DFT results

With a Pourbaix diagram (r²SCAN, with tabulated energies of ions and oxides), we obtain for R-niobium(V) oxide (pH: 7) a ΔG_pbx (pH 7, 1.23 V) of 0.00 eV atom⁻¹, a proportion of atoms other than O and H forming aqueous or gaseous species at 1.23 V and pH 7 of 0.00 % and a Pilling–Bedworth ratio for the O-containing solids formed at pH 7 and 1.23 V of 0.0.

With HISS, we obtain for tetragonal SnAgY2 (space group P4/mmm) an elastic modulus C33 of 97.05 GPa, an elastic modulus C44 of 44.06 GPa and a Poisson's ratio (Voigt–Reuss–Hill average) of 0.289.

With DFT (PBEsol), we obtain for hexagonal AuLiBa2As2 (space group P-6m2) (biaxially strained by +2% in the (10-10) plane) (remark: without LO-TO splitting) a top zone-centre optical mode of 354 1/cm.

Calculations on triclinic Al6ZnOs4Si (space group P1) with r2SCAN meta-GGA yield a net magnetization of 0.00 μ_B/atom.

Calculations on Nd on Sc's site in ScAsS3 (space group Pnma) (in the growth that favours it most) with r²SCAN+rVV10 with HSE06 band edges yield a defect formation energy of the +2 charge state for EF at the valence band edge of 1.85 eV and a defect formation energy of the 0 charge state for EF at the valence band edge of 1.10 eV.

Calculations on a selenium substitutional on chlorine in tetragonal bismuth chloride oxide (space group P4/nmm) with r²SCAN+rVV10 with HSE06 band edges yield a no-phonon line energy for electron trapping by the defect in charge state 0 of 2.19 eV, a Franck-Condon shift dFC for capture of an electron by a center of charge 0 of 0.67 eV, a mean phonon energy ħω for electron capture at q = 0 of 30 meV, a lower-bound Huang-Rhys factor for capture of an electron by the defect with charge 0 of 21.9, a configuration-coordinate crossing-point barrier for electron capture by the 0 charge state of 0.87 eV and a luminescence band maximum for radiative capture of an electron by the defect with charge 0 of 1.52 eV.

With r2SCAN meta-GGA, we obtain for YCu2O4 (space group C2/c) a constant-volume specific heat (Cv, 298 K) of 0.482 kJ/(kg K).

With r2SCAN meta-GGA, we obtain for tetragonal SnPd2La5 (space group I4/mcm) an average Bader charge of La of 1.09 e, an average Bader charge of Pd of -1.74 e and an average Bader charge of Sn of -1.99 e.

With r2SCAN meta-GGA, we obtain for monoclinic lithium triniobate (space group P21/c) (at T = 300 K) a lattice thermal conductivity κL in the a direction of 2.4 W/(m K), a b-axis lattice thermal conductivity of 3.4 W/(m K) and a κL,c of 2.4 W/(m K).

Calculations on tetragonal PbTiO3(100) on tetragonal KGa3(110) with r²SCAN+rVV10 yield a work of interfacial separation of 0.92 J m⁻², a minimum distance across the interface d_min of 2.02 Å and an interfacial dipole of 0.66 eV.

With r2SCAN meta-GGA, we obtain for cubic CdRh3B (space group Pm-3m) a bulk elastic modulus of 203 GPa.

With r²SCAN+rVV10, we obtain for YMgSb (space group I4/mmm) a CIELAB lightness of 68, an a* value of -2, a CIELAB b* of -5 and a chroma C* of 5.